Calculated properties

1. rhombohedral WV2S6 (R-3): vdW-DF (remark: without LO-TO splitting) highest optical phonon frequency at Γ 393 cm^-1
2. orthorhombic BeZnSe2 (Pmc21): DFT-PBEsol (remark: without LO-TO splitting) highest optical phonon frequency at Γ 524 cm^-1
3. C15 HfNi2 (Fd-3m): SevenNet-0 (machine-learned potential) V/N 13.8 Å3/atom; vs measured: volume 13.72 Å³/atom (diffraction)
4. C10H12AgAsF6N4 (C2/c): r2SCAN+rVV10 electron effective mass m* 3.80 m0
5. orthorhombic LaLuS3 (Cmcm): DFT-r2SCAN conduction-band effective mass along a 0.39 m0, electron effective mass along the b axis 0.64 m0, electron mass parallel to the c-axis 0.74 m0
6. monoclinic Fr3GeS3 (C2/m): r2SCAN+rVV10 shifted to the HSE06 gap E_onset (direct absorption, α = 1/μm) 3.06 eV, calculated blueshift of the absorption onset from the bandgap 0.19 eV, E_onset (direct absorption, α = 10/μm) 3.27 eV, α at 589 nm (direct transitions only) 0.00 per μm, ideal PCE at 0.5 μm absorber thickness (direct transitions only) 3.6 %
7. monoclinic LiYW2O8 (P2/c): DFT-r2SCAN wavenumber of the most intense Raman band 919 cm^-1, percent area of the most intense Raman band 28, absolute Raman scattering efficiency of the strongest line 370 ×10⁻⁹ per cm per sr, sum of the scattering efficiencies of all Raman lines 1300 ×10⁻⁹ per cm per sr, average high-frequency dielectric constant ε∞ 4.04
8. monoclinic Mn3Ga2O8 (C2/m): r2SCAN+U elastic constant C46 -12.3 GPa
9. C15 ZrCo2 (Fd-3m), (211) surface: DFT-r2SCAN E_vac − EF 4.02 eV
10. brownmillerite-type Ca2MnGaO5(010) (Ima2), terminated by a half layer of O over O: DFT-r2SCAN surface energy σ 1.20 J/m²
11. tetragonal MgIrZn (I4mm): DFT-r2SCAN room-temperature resistivity 11.2 micro-ohm cm
12. monoclinic Y6AsN2S2 (C2/m): DFT-r2SCAN absorptive part of the interband relative permittivity at 0.5 eV 34, absorptive part of the interband relative permittivity at 0.75 eV 19, absorptive part of the interband relative permittivity at 1 eV 13, absorptive part of the interband relative permittivity at 1.25 eV 13, absorptive part of the interband relative permittivity at 1.5 eV 12, absorptive part of the interband relative permittivity at 2 eV 6.8